Calculated properties

At the r2SCAN+U level, double perovskite IrNiSr2O6 (space group No. 14) shows a formation energy from the elements of -2.01 eV/atom. At the r2SCAN level, HgZn3 (space group Cmcm) shows a formation energy from the elements of 0.09 eV/atom. According to r2SCAN+D4, GaGeS (space group R-3m) has a formation energy from the elements of -0.47 eV/atom. According to AM05, A15 Nb3Sn (space group Pm-3n) (remark: doubtful: it includes the strain energy of another functional's geometry) has a formation energy from the elements of -0.22 eV/atom. When NbSn0.3333 (alloy, Pm-3n) is measured, the formation enthalpy is -21.59 kJ/mol (298 K, Knudsen effusion mass spectrometry at high temperature). According to PBE, ordered LiIn0.5Ga0.5 (space group No. 216) has a formation energy from the elements of -0.28 eV/atom. At the PBE+D3(BJ) level, ordered WS1.75Se0.25 (space group No. 8) shows a formation energy from the elements of -0.90 eV/atom. At the r2SCAN+rVV10 level, YSe2 (space group No. 129) shows a formation energy from the elements of -1.83 eV/atom. At the r2SCAN level, IrAgO3 (space group No. 63) shows a formation energy from the elements of -0.55 eV/atom.